Calculations on Re2FeNi12Ir8B6(111) in Fm-3m, no. 225 with r²SCAN (remark: on the ReB3 side of (111), O next to Re, H to Ir) yield a final-state energy for H2O dissociation onto adjacent sites (r2SCAN) of -1.34 eV. Calculations on Mn2Au3Sb3 in F-43m, no. 216 with r2SCAN+rVV10 yield a ρ of 9.87 g/cm3, an energy relative to competing phases of 124 meV/atom, a cohesive energy E_c of 3.42 eV atom⁻¹ and a total density of states (TDOS) at E_F of 0.23 per eV per atom. With r²SCAN, we obtain for NdTiGe in P4/nmm a CIE 1976 lightness of 74, a CIELAB red-green coordinate a* of -3, a yellowness (b*) of 3 and a colour coordinate C* (CIELAB) of 4. With r²SCAN, we obtain for CdHg4Se3S2 in P1, no. 1 an E_f of -0.32 eV atom⁻¹. With OFR2, we obtain for V2Nb2CN in P3m1, no. 156 a DOS near E_F (about ±0.2 eV) of 0.473 states/eV per atom. Calculations on Be2ZnCdTe4 in Pc, no. 7 with HSEsol yield a wavenumber of the lowest-lying optical phonon at the Brillouin zone centre (negative if imaginary) of 43.73 cm^-1. Calculations on LaNiAuGe2 in P4/nmm, no. 129 with r²SCAN yield a compression modulus of 115 GPa. Calculations on barium tellurite in P2_1/c, no. 14 with r2SCAN+rVV10 yield a computed energy gap of 4.22 eV. In experiments on it, the band gap is 4.2 eV (powder, diffuse reflectance). Calculations on Mg2Mn3O8 in R3m, no. 160 with r2SCAN+U yield a volume per atom of 10.7 Å³ per atom. With r²SCAN, we obtain for Cr3Fe2Si2 in R3m a 3d orbital population per Cr atom (occupied states) of 5.2, a band center ε_3d − E_F of occupied Cr states of -2.48 eV, a 3d orbital population per Fe atom (occupied states) of 7.0, a band center ε_3d − E_F of occupied Fe states of -2.08 eV, a 3p orbital population per Si atom (occupied states) of 2.9 and a band center ε_3p − E_F of occupied Si states of -4.78 eV. Calculations on C5H14Cl2N2O3Pt in P-1, no. 2 with r2SCAN+rVV10 yield a 2p orbital population per C atom (occupied states) of 2.9, a C 2p-band center vs. VBM (occupied states) of -5.16 eV, a 2p orbital population per O atom (occupied states) of 4.7, an O 2p-band center vs. VBM (occupied states) of -4.87 eV, a 3p orbital population per Cl atom (occupied states) of 5.5 and a Cl 3p-band center vs. VBM (occupied states) of -2.43 eV. Calculations on ThPtAl in P-62m, no. 189 with r²SCAN yield a magnetic moment per atom of 0.00 Bohr magnetons per atom. Calculations on silver permanganate(010) in P2_1/c, no. 14 (t_film = 12.5 Å) with HSE06 yield a computed smallest direct gap of 2.235 eV. Calculations on Ba2Sr6Ag in Fm-3m with r2SCAN+rVV10 yield a volume per atom of 54.1 Å³ per atom. Calculations on Mg2TiRh4Ge in P4/mmm, no. 123 with r²SCAN yield a compression modulus of 180 GPa. With HSE06, we obtain for H vacancy in C6H11N3 in C2/c (site 8f at 0.25 0.42 0.23) an E(1+/0) - E_VBM of 2.25 eV, a donor ionization energy (1+/0) of 3.12 eV, an acceptor ionization energy (0/1−) of 4.35 eV and an E_CBM - E(0/1−) of 1.02 eV. With r²SCAN, we obtain for Sr2CuZn5 in Cmcm a resistivity–mean free path product along the worst axis of 26.0 ×10⁻¹⁶ Ω m². Calculations on Ag3Al4 in R3m, no. 160 with r²SCAN yield an interband ε_2 at 0.5 eV of 160, an interband ε_2 at 0.75 eV of 127, an interband ε_2 at 1 eV of 100, an interband ε_2 at 1.25 eV of 57, an interband ε_2 at 1.5 eV of 39 and an interband ε_2 at 2 eV of 24. With r2SCAN+rVV10, we obtain for Y4FeAs4O in Cm, no. 8 a largest local moment of 3.14 Bohr magnetons, a saturation magnetic polarisation J_s of 0.00 T, a modulus of the electron spin polarization P(E_F) of 3 % and an energy by which FM order is favored over the best competing order of -135 meV per magnetic atom. With r2SCAN+D3(BJ), we obtain for Ta3C2As in P6_3/mmc, no. 194 a volume per atom of 12.9 Å³ per atom. Calculations on Hf2WSi2 in P4/mbm, no. 127 with r²SCAN yield a 5d-projected local density of states at the Fermi level per eV per hafnium atom of 0.25, a 5d-projected local density of states at the Fermi level per eV per tungsten atom of 0.52 and a 3p-projected local density of states at the Fermi level per eV per silicon atom of 0.066. Calculations on Kr in P63/mmc (at 1.5 GPa) with r2SCAN+D3(BJ) yield an electron effective mass m* of 0.41 mₑ. In experiments on Kr (solid, Fm-3m) at ambient pressure, the electron mass is 0.5 m_e (from Wannier series of methyl iodide impurity, impurity absorption spectra). With r²SCAN, we obtain for Yb8Cl17 in C2/c, no. 15 a volume per atom of 24.5 Å³ per atom. Calculations on YNiSb in F-43m, no. 216 with PBE yield a volume per atom of 21.5 Å³ per atom. Measurements on YNiSb (F-43m) find a volume of 20.96 Å³/atom (diffraction).